Computed values

With DFT (r2SCAN), we obtain for the Pt-Cu-Ga compound PtCu2Ga2 in C2/m an absorptive part of the interband relative permittivity at 3 eV of 12 and an absorptive part of the interband relative permittivity at 5 eV of 9.7. Calculations on calcium scandium rhodium germanide (Ca2ScRh5Ge2) in P4/mbm with DFT (r2SCAN) yield a dip position in the reflection spectrum of 390 nm and a dip reflectance of 34 %. As measured, unstrained Ga2Se2Te (I41md) has a volume of 28.26 Å³/atom (diffraction). With MS-PBEl, we obtain for Ga2Se2Te in I41md (+0.5% equibiaxial strain in (100)) a volume of 30.4 Å3/atom. Calculations on a monoclinic Co2NiSe4(100) slab (half a plane of Ni termination above 2 Se) with DFT (r2SCAN) yield a mean in-plane tensile surface stress of 0.8 N/m. Calculations on CdCu2SiTeSe3 in Cm with DFT (r2SCAN) yield a mean ε_∞ of 9.11. Experimentally, unstrained NiMoO4 (P2/c) has a highest zone-centre phonon of 852 cm⁻¹ (polycrystal, 295 K, Raman spectroscopy). Calculations on wolframite-type nickel(II) molybdate in P2/c (-1% equibiaxial strain in (010)) with DFT (PBEsol) (remark: not the ground state; without LO-TO splitting) yield a maximum zone-center phonon frequency (no LO-TO splitting) of 795 1/cm. Calculations on the Tb-Hg compound TbHg3 in P63/mmc with DFT (r2SCAN) yield an unscreened Drude plasma energy of 5.09 eV, a quasi-static Q_LSPR (−ε_1/ε_2) at 633 nm of 0.95, a solar absorptivity of the opaque material of 29 %, a VLT (10 nm film) of 30 % and a mean imaginary part of the interband dielectric function from 800 to 2500 nm of 50. In the lab, unstrained RuAl2 (Fddd) shows a band gap of 0.3 eV (polycrystal, 95% dense, Arrhenius fit of resistivity above 500 K). Calculations on RuAl2 in Fddd (+1% biaxial strain in the (100) plane) with hybrid DFT (HSE06) yield a calculated E_g of 0.51 eV. Calculations on the Pd-Pt-In compound Pd6Pt5In in Cmmm with DFT (r2SCAN) yield a density of states at the Fermi energy of 1.23 per eV per atom. With OFR2, we obtain for Sn2NbSSe5 in P3m1 a DOS within ~0.2 eV of E_F of 0.288 states/eV per atom. Calculations on actinium rhodium chloride (Ac2RhCl) in R-3m with r2SCAN+rVV10 yield a R(450 nm) of 32 %, a R(550 nm) of 30 %, a R(633 nm) of 34 % and a R(650 nm) of 36 %. With DFT (r2SCAN), we obtain for the La-Rh compound La5Rh in C2/m a volume of 33.6 Å3/atom. With DFT (r2SCAN), we obtain for magnesium zinc titanium nitride (Mg4ZnTi15N20) in P4/m a compression modulus of 271 GPa. Calculations on YMg(110) grown on ZrS3(001) with r2SCAN+rVV10 (remark: this method failed a lab check: work of separation) yield a work of separation per unit area of 2.77 J/m². Calculations on Ga4AlNP4 in P1 (-2.4% equibiaxial strain in (001)) with GLLB-SC yield a calculated E_g of 2.40 eV. Calculations on lithium calcium sulfide (Li2CaS2) in P-3m1 (temperature: 300, mass of: Ca, mass: 173.0) with Boltzmann equation in PET-MAD, on a structure that the potential relaxed and DFT didn't, with Ca's mass set to 173 yield an orientationally averaged κ_ph at T = 300 K from the BTE with a machine-learned force field and an artificial mass for one element of 6.42 W/mK, a phonon thermal conductivity κ_ph in the best heat-conducting direction at 300 K with the mass of one atomic species altered (Boltzmann transport, machine learning interatomic potential) of 6.73 W/mK, a lattice thermal conductivity along the least conductive direction at 300 K (BTE, machine-learned potential, atomic mass of one element changed) of 5.80 W/mK, a MLIP-BTE phonon thermal conductivity anisotropy factor (highest/lowest direction) at 300 K with one element's atomic mass modified of 1.16, a directionally averaged lattice thermal conductivity of the isotopically pure crystal at 300 K from the Boltzmann transport equation using a machine-learned interatomic potential, with a modified mass for one element of 6.60 W/mK and a mean relative phonon linewidth at 300 K (BTE, machine-learning potential, one element's mass changed) of 1.87 %.